Formula & Space group & System & Functional & Remark & Result & expt. \\
\hline
IrNiCsBr6 & P312, trigonal & - & r2SCAN+U+rVV10 & - & me* (∥ ab) 30 m_e; electron mass parallel to the c-axis 12 m_e & - \\
Ba2CuMgCr2F14 & C2/c & - & r2SCAN+U & - & magnetization M 0.25 Bohr magnetons per atom & - \\
In12Cu7Ca2 & P-3, trigonal & - & DFT-r2SCAN & - & Ca 3d contribution to N(EF) in states per eV per Ca atom 0.29; Cu 3d contribution to N(EF) in states per eV per Cu atom 0.074; In 5s contribution to N(EF) in states per eV per In atom 0.087; In 5p contribution to N(EF) in states per eV per In atom 0.34 & - \\
2H-stannic sulfide & P-3m1, trigonal & antisite tin on the sulfur sublattice & DFT-HSE06 & further charges may be stable & E(2+/4+) - E_VBM 1.50 eV; E_CBM - E(2+/4+) 0.81 eV; E(0/2+) - E_VBM 1.83 eV; E_CBM - E(0/2+) 0.49 eV & - \\
C2H6BaN8O4 & C2/c, monoclinic & - & r2SCAN+rVV10 & - & E above hull 204 meV per atom; E_coh per atom 4.54 eV per atom; ρ 2.74 g/cm^3 & - \\
ZnSi0.375Sn0.625As2 & I-42d, tetragonal & random mixed crystal & DFT-HSE06 & - & calculated Eg 1.19 eV & - \\
InMg11Y & C2/m, monoclinic & - & DFT-r2SCAN & - & ε2 at 3 eV excluding the intraband (Drude) term 6.5; ε2 at 5 eV excluding the intraband (Drude) term 1.4 & - \\
ordered Cs0.5Rb0.375K0.125H & R-3m, rhombohedral & - & r2SCAN+rVV10 & - & 5p orbital population per Cs atom (occupied states) 6.0; occupied Cs 5p band centre relative to the VBM -8.44 eV; 4p orbital population per Rb atom (occupied states) 6.0; occupied Rb 4p band centre relative to the VBM -10.65 eV; 3p orbital population per K atom (occupied states) 6.0; occupied K 3p band centre relative to the VBM -13.44 eV & - \\
beta-GaSe & P63/mmc & - & HSE06+D3 & - & cell volume per atom 23.7 Å³/atom & volume 24.13 Å³/atom (diffraction) \\
SnIn2BiTe4 & P2/m, monoclinic & - & r2SCAN+rVV10 & - & Te 5s contribution to N(EF) in states per eV per Te atom 0.026; Te 5p contribution to N(EF) in states per eV per Te atom 0.30 & - \\
rock salt terbium monobismuthide & - & - & r2SCAN+SOC & The undoped crystal's own electrons and holes change the coefficient by 10 μV/K or more up to 10²¹ per cm³ at 300 K, up to 10²¹ at 600 K and up to 10²¹ at 900 K, and the second set's often at heavier doping and lower temperature too. Those values, of which some even have their sign reversed, hang on the overlap, and on giving electrons and holes the same relaxation time. r2SCAN can close a real gap. In the DFT code and without spin-orbit coupling, HSE06 gives these bands no gap & Seebeck coefficient S of the undoped material at 300 K -7 μV K⁻¹; Seebeck coefficient S of the undoped material at 600 K -13 μV K⁻¹; Seebeck coefficient S of the undoped material at 900 K -18 μV K⁻¹ & - \\
NiPdPtCr & P2/m, monoclinic & -0.8% biaxial strain in the (010) plane & SevenNet-l3i5 (machine-learned potential) & - & energy difference ΔE with respect to the unstrained lattice 1.649 meV per atom; average in-plane stress (tensile positive) -2.417 GPa & - \\
Ba4OF6 & P63mc, hexagonal & - & DFT-r2SCAN & - & maximum phonon frequency 463 cm-1; highest LO phonon frequency at Γ 463 cm-1; DOS-weighted average phonon frequency ωav 172 cm-1; Debye temperature from the first moment of the phonon density of states 331 K; largest phonon band gap 41 cm-1; vibrational zero-point energy 32.0 meV per atom & - \\
CaTiO3 & Imma & S substituting for O (4-fold site), 1 in 24 & DFT-HSE06 & - & unit-cell edge length a 5.492 Å; lattice parameter b 7.724 Å; c lattice constant 5.477 Å; ⟨d⟩ from the doped site to its 2 NNs 2.265 Å; change in cell volume per atom 4.380 % & - \\
Ag4PdMg5 & P4/mmm, tetragonal & - & DFT-r2SCAN & - & ε2 at 0.5 eV excluding the intraband (Drude) term 61; ε2 at 0.75 eV excluding the intraband (Drude) term 29; ε2 at 1 eV excluding the intraband (Drude) term 10; ε2 at 1.25 eV excluding the intraband (Drude) term 5.9; ε2 at 1.5 eV excluding the intraband (Drude) term 6.0; ε2 at 2 eV excluding the intraband (Drude) term 10 & - \\
AmLiO2 & Pnma, orthorhombic & - & DFT-r2SCAN & - & avg. Bader vol. (Li) 3.2 Å3; avg. Bader vol. (Am) 18.4 Å3; avg. Bader vol. (O) 16.3 Å3 & - \\
Y7Te & Cmcm, orthorhombic & - & DFT-r2SCAN & - & Vzz(Te) -13.7 ×10²¹ V/m²; EFG asymmetry parameter η at the Te site 0.34 & - \\
SnTaHf & I4/mmm, tetragonal & - & DFT-r2SCAN & - & 5p orbital population per Sn atom (occupied states) 3.0; centre of gravity of the occupied Sn 5p states with respect to the Fermi energy -3.15 eV & - \\
C5H6O4 & P-1, triclinic & - & r2SCAN+rVV10 & - & avg. Bader vol. (C) 8.2 Å3; avg. Bader vol. (H) 4.5 Å3; avg. Bader vol. (O) 16.6 Å3 & - \\
Ta2Ni(110) (I4/mcm) grown on ZrO2(001) (P42/nmc) & - & - & r2SCAN+rVV10 & - & minimum interfacial distance 2.04 Å; interface dipole Δ -0.294 eV & - \\
Cu11Sr3 & Immm, orthorhombic & - & DFT-r2SCAN & - & energy width ΔE of the hyperbolic window 0.00 eV; mean interband ε″ (800–2500 nm) 35 & - \\
TaLu3O7 & P-1, triclinic & - & r2SCAN+SOC & - & spin splitting of the valence band 0.00 meV; k-linear spin-splitting coefficient of the valence band 0.00 eV Å; magnitude of the conduction-band spin splitting 0.00 meV; SOC-induced spin-splitting parameter α (conduction band) 0.00 eV Å & - \\
CuYCaTe3 & P21/m, monoclinic & holes & HSE06+SOC & - & maximum PF/τ at 300 K 6.3 ×10¹⁰ W/(m K² s); maximum PF/τ at 600 K 17 ×10¹⁰ W/(m K² s); maximum PF/τ at 900 K 26 ×10¹⁰ W/(m K² s) & - \\
In13Au9Sr4 & P-6m2, hexagonal & - & DFT-r2SCAN & - & electronic density of states at the Fermi level N(EF) 0.41 per eV per atom & - \\